DFT results

CdZn3Se2Te2 in Pm, -2.4% biaxial strain in the (010) plane by DFT (r2SCAN) (remark: without LO-TO splitting) -> highest-frequency Γ mode without LO–TO splitting 221 1/cm
VBO4 in I-4 by DFT (r2SCAN) (remark: without LO-TO splitting) -> highest-frequency Γ mode without LO–TO splitting 1068 1/cm
BeCd2Zn5Te8 (beryllium cadmium zinc telluride) in R3m, rhombohedral by DFT-PBEsol (remark: without LO-TO splitting) -> highest-frequency Γ mode without LO–TO splitting 469 1/cm
Ga3Al2P2Sb3 in R3m, rhombohedral, (0001) biaxial strain, ε = +1% by HISS (remark: without LO-TO splitting) -> highest-frequency Γ mode without LO–TO splitting 403 1/cm
Al2In2PAsSb2 in Fmm2, orthorhombic, under uniaxial strain of -2% in the [100] direction by DFT (r2SCAN) (remark: without LO-TO splitting) -> highest-frequency Γ mode without LO–TO splitting 375 1/cm
InB3As2Sb2 in R3m by DFT (r2SCAN) (remark: without LO-TO splitting) -> highest-frequency Γ mode without LO–TO splitting 646 1/cm
CaZn3Se3Te in R3m by DFT-PBEsol (remark: without LO-TO splitting) -> highest-frequency Γ mode without LO–TO splitting 258 1/cm
CuSn(NH3)2(OH)6 in P-1, triclinic by r2SCAN+rVV10 (remark: without LO-TO splitting) -> highest-frequency Γ mode without LO–TO splitting 3536 1/cm
ZnCrTiS4 (zinc chromium titanium sulfide) in Imma, orthorhombic by r2SCAN+U (remark: without LO-TO splitting) -> highest-frequency Γ mode without LO–TO splitting 390 1/cm
PbHgSeTe in P3m1, on the lattice of CdHgSeTe by DFT-PBEsol (remark: doubtful: a control may not isolate what it is meant to, or may not be quite as described; without LO-TO splitting) -> highest-frequency Γ mode without LO–TO splitting 177 1/cm
ilmenite-type ZnTiO3 in R-3, -1.2% biaxial strain in the (0001) plane by r2SCAN+D3(BJ)-ATM (remark: without LO-TO splitting) -> highest-frequency Γ mode without LO–TO splitting 725 1/cm
intermetallic CrPt12Zn3 in P4/mmm, tetragonal by DFT-PBEsol (remark: without LO-TO splitting) -> highest-frequency Γ mode without LO–TO splitting 226 1/cm
Ca2Nb3O8 (calcium niobium oxide) in C2/m, monoclinic by PBEsol+U (remark: without LO-TO splitting) -> highest-frequency Γ mode without LO–TO splitting 700 1/cm
PtAlF6 in C2/m by rVV10 (remark: without LO-TO splitting) -> highest-frequency Γ mode without LO–TO splitting 633 1/cm
Cu5MnF12 (copper manganese fluoride) in C2/m, monoclinic by PBEsol+U (remark: without LO-TO splitting) -> highest-frequency Γ mode without LO–TO splitting 530 1/cm
C4H5BrIN3 in P-1, triclinic by rVV10 (remark: without LO-TO splitting) -> highest-frequency Γ mode without LO–TO splitting 3395 1/cm
CaZn2P2 (calcium zinc phosphide) in P-3m1, trigonal, under uniaxial strain of +3% in the [11-20] direction by DFT (r2SCAN) (remark: without LO-TO splitting) -> highest-frequency Γ mode without LO–TO splitting 302 1/cm
B2Al4P3As3 in P3m1, trigonal by r2SCAN+D4 (remark: without LO-TO splitting) -> highest-frequency Γ mode without LO–TO splitting 657 1/cm
In3Ga2P4Sb in Cm, monoclinic, shear strain of +1.5% between the [100] and [010] directions by DFT-PBEsol (remark: without LO-TO splitting) -> highest-frequency Γ mode without LO–TO splitting 353 1/cm
Ba2Cu2STeSe in Cm, monoclinic, (001) biaxial strain, ε = +1% by DFT (r2SCAN) (remark: without LO-TO splitting) -> highest-frequency Γ mode without LO–TO splitting 252 1/cm
MnNbF6 (manganese niobium fluoride) in Fm-3m, cubic by r2SCAN+U (remark: has imaginary modes; without LO-TO splitting) -> highest-frequency Γ mode without LO–TO splitting 653 1/cm
Sn6SiO8 in F-43m, cubic by SevenNet-0 (machine-learned potential) (remark: without LO-TO splitting) -> highest-frequency Γ mode without LO–TO splitting 733 1/cm
rock-salt YN in Fm-3m, +1.6% biaxial strain in the (110) plane by hybrid DFT (HSE06) (remark: without LO-TO splitting) -> highest-frequency Γ mode without LO–TO splitting 210 1/cm
intermetallic Au3In2Sn in R32, rhombohedral by hybrid DFT (HSE06) (remark: without LO-TO splitting) -> highest-frequency Γ mode without LO–TO splitting 149 1/cm
FeSc2S4 (iron scandium sulfide) in Fd-3m, cubic by r2SCAN+U (remark: without LO-TO splitting) -> highest-frequency Γ mode without LO–TO splitting 368 1/cm
Cu2CdPbSTe3 in Cm, monoclinic by DFT (r2SCAN) (remark: without LO-TO splitting) -> highest-frequency Γ mode without LO–TO splitting 265 1/cm
intermetallic Pd3AgCu2 in P-3m1, trigonal by PET-OMAD-S (machine-learned potential) (remark: without LO-TO splitting) -> highest-frequency Γ mode without LO–TO splitting 244 1/cm
Pb2Sn2HgTe5 (lead tin mercury telluride) in Cm, monoclinic by DFT (r2SCAN) (remark: without LO-TO splitting) -> highest-frequency Γ mode without LO–TO splitting 170 1/cm
CaIn2SnO6 in R3, at 6 GPa by PET-OMat-S (machine-learned potential) (remark: without LO-TO splitting) -> highest-frequency Γ mode without LO–TO splitting 607 1/cm
intermetallic La4IrIn3 in Pmm2, orthorhombic by DFT-PBEsol (remark: without LO-TO splitting) -> highest-frequency Γ mode without LO–TO splitting 161 1/cm
intermetallic PtZn2Sn in P63/mmc, hexagonal by PET-OMat-S (machine-learned potential) (remark: without LO-TO splitting) -> highest-frequency Γ mode without LO–TO splitting 192 1/cm
CuAu-ordered CuInSe2, (001) biaxial strain, ε = -1.5% by DFT (r2SCAN) (remark: without LO-TO splitting) -> highest-frequency Γ mode without LO–TO splitting 214 1/cm [measured: unstrained CuInSe2 (I-42d): highest zone-centre phonon 212 cm⁻¹ (unpolarised far-infrared reflectivity)]